Formula & Space group & Functional & Volume per atom [Å³/atom] & observed \\
\hline
Sb₂O₃ (antimony trioxide) & Cmc2₁, orthorhombic & r2SCAN+rVV10 & 17 & Sb2O3 (Fd-3m): volume 17.17 Å³/atom (diffraction) \\
KGd₂N₂ & I4/mmm, tetragonal & r2SCAN meta-GGA & 22 & - \\